Calculations on Pnma Ru4Si3(001) on Fm-3m CeO2(110) with r²SCAN+rVV10 with HSE06 band edges (remark: this method failed a lab check: a barrier's change between two metals on one substrate) yield an electron barrier of 0.75 eV and a hole barrier of 2.73 eV.
With HSE06+D3(BJ), we obtain for ZnAl2S4 [R-3m] a lowest optical phonon at the zone centre (negative if imaginary) of 58.14 cm⁻¹.
With PET-MAD-S 1.6 (machine-learned potential), we obtain for Hg4Zn2Se3Te2S [Cm] a formation energy of -0.39 eV per atom.
With DFT (r2SCAN), we obtain for a (102)-oriented surface of Re6OsIr [Pmm2] a surface energy of 3.61 J/m².
With DFT (r2SCAN), we obtain for Rh7Zn [Fm-3m] a unscreened plasma energy of free electrons of 7.65 eV, a lowest plasmon of 21.40 eV, a plasmonic quality −ε1/ε2 at 633 nm of 1.5, a sunlight absorbed by an opaque piece of 18 %, a daylight through a 10 nm film of 16 % and a mean interband ε2 from 800 to 2500 nm of 70.
With DFT (r2SCAN), we obtain for a neutral aluminum self-interstitial in Ga7AlAs7Sb [R3m] (48-atom cell, from the pure elements) a formation energy of 2.46 eV.
Calculations on MgNiP2O7 [C2] with r²SCAN+U yield a bulk modulus of 140 GPa.
With DFT (r2SCAN), we obtain for CaLaNi6Pd2B2 [P6/mmm] a volume of 13.5 Å³ per atom.
With vdW-DF-cx, we obtain for C14 TiMn2 a volume of 12.2 Å³ per atom. Measurements on it find a volume of 13.38 Å³/atom (diffraction).
Calculations on antisite germanium on the sulfur sublattice in Ag2HgGeSe2S2 [C2] with the study of a defect (r²SCAN+rVV10, along one configuration coordinate) yield a defect's Huang-Rhys factor of 106.5.
With r²SCAN+rVV10, we obtain for C9H9Br2CuN2 [C2/m] a gap slope with pressure of 17.8 meV/GPa, a computed gap slope with log volume of -0.28 eV, a computed least direct gap slope with log volume of -0.73 eV and a hydrostatic bulk modulus of 16.0 GPa.
Calculations on NaBaCrF6 [P312] with hybrid DFT (HSE06) yield a computed least direct gap of 5.99 eV.
With DFT (r2SCAN), we obtain for Ag2InAsS4 [P1] a powder d of 122 pm/V, a largest d with pump and harmonic polarised alike of 185 pm/V and a Miller ratio of 0.195 pm/V.
With DFT (r2SCAN), we obtain for TiV2B4 [Immm] a shear modulus of 252 GPa, a Young's modulus of 580 GPa, a Poisson ratio of 0.15, a density of 5.22 g/cm³, a hydrostatic bulk modulus of 276 GPa and a universal anisotropy index of 0.12.
With r²SCAN+U, we obtain for NaCoFeF6 [P-31c] a field gradient Vzz (Na) of -0.03 ×10²¹ V/m², a field gradient's asymmetry (Na) of 0.00, a quadrupole coupling size (Na) of 0.075 MHz, a highest NQR line (Na) of 0.037 MHz, a field gradient Vzz (Co) of 9.47 ×10²¹ V/m² and a field gradient's asymmetry (Co) of 0.00.
Calculations on antiperovskite Ti3AlN with DFT (r2SCAN) yield a width of the hyperbolic range of photon energy of 0.00 eV, a chroma C* of 6, a lightness L* of 78, a redness a* of -6, a yellowness b* of 1 and a least plasma energy over polarisations of 2.14 eV.
Calculations on a (100)-oriented surface of α-Gd2NCl3 (Cl-terminated, with Gd beneath) with DFT (r2SCAN) yield a tensile surface stress averaged over directions of 0.9 N/m.
With r²SCAN+SOC, we obtain for electrons in phenakite (beryllium silicate) a Seebeck coefficient at 600 K (doping 1e+18 per cm³) of -497 μV/K, a Seebeck coefficient at 600 K (doping 1e+19 per cm³) of -302 μV/K and a Seebeck coefficient at 600 K (doping 1e+20 per cm³) of -127 μV/K.
Calculations on Na5CuI4 [I4/mmm] with evGW0 yield a computed band gap of 2.94 eV.
With DFT (r2SCAN), we obtain for CaRhGa3 [I4mm] a shear modulus of 25.4 GPa, a Young's modulus of 68.7 GPa, a Poisson ratio of 0.35, a density of 6.14 g/cm³, a hydrostatic bulk modulus of 76.0 GPa and a universal anisotropy index of 0.32.
Calculations on ordered CrS1.5Se0.5 [P3m1] with rev-vdW-DF2 (remark: doubtful: the gap is so narrow that the bands may be inverted) yield a hole mass (harmonic mean over directions) of 2.273 m_e.
With DFT (r2SCAN), we obtain for BiGaO3 [Pcca] a percent change of axes for 1 percent of volume (a) of 0.30, a percent change of axes for 1 percent of volume (b) of 0.07 and a percent change of axes for 1 percent of volume (c) of 0.63.
With DFT (r2SCAN), we obtain for MnCoSi2 [P4/mmm] a nearest neighbours (Co–Si) of 2.38 Å and a nearest neighbours (Mn–Si) of 2.38 Å.
Calculations on SrNiF5 [P212121] with r²SCAN+U yield an energy above hull of 0.0 meV/atom and a density of 4.59 g/cm³.
Calculations on Sr2GaSi2 [C2/m] with DFT (r2SCAN) yield a states at the Fermi level of 0.36 per eV per atom.
With mBEEF, we obtain for dizirconium silicide [I4/mcm] (+1.6% biaxial strain in the (001) plane, other dimensions held) a density of states within about 0.2 eV of the Fermi level of 0.455 states/eV per atom, an energy relative to the unstrained cell of 9.046 meV/atom and a mean in-plane stress, positive in tension of 4.751 GPa.
Calculations on RbKSrCr2O8 [R3m] (+3% biaxial strain in the (0001) plane) with hybrid DFT (HSE06) yield an electron effective mass of 2.69 electron masses.
With r²SCAN+rVV10, we obtain for P4/mmm K2PdCl4(201) on R3m CsGeI3(11-20) a work of separation of 0.198 J/m², a shortest distance across of 2.86 Å and an interface dipole of -0.473 eV.
Calculations on Ti4Zn2In3 [C2/m] with DFT (r2SCAN) yield a states at the Fermi level of 0.41 per eV per atom.
Calculations on amorphous Ta95Zr5 oxide with r²SCAN with HSE06's shift (remark: a learned potential made the glass) yield a computed Tauc gap of 4.679 eV and a refractive index at 633 nm of 2.125.
Calculations on ScNi9Ge2 [P4/mmm] with DFT (r2SCAN) yield a unscreened plasma energy of free electrons of 2.67 eV, a least unscreened plasma energy over polarisations of 2.47 eV, a lowest plasmon of 16.87 eV, a plasmonic quality −ε1/ε2 at 633 nm of 0.43, a sunlight absorbed by an opaque piece of 37 % and a daylight through a 10 nm film of 21 %.
Calculations on SrPaF6 [Fm-3m] with DFT (r2SCAN) yield a magnetic moment of 0.12 μB per atom.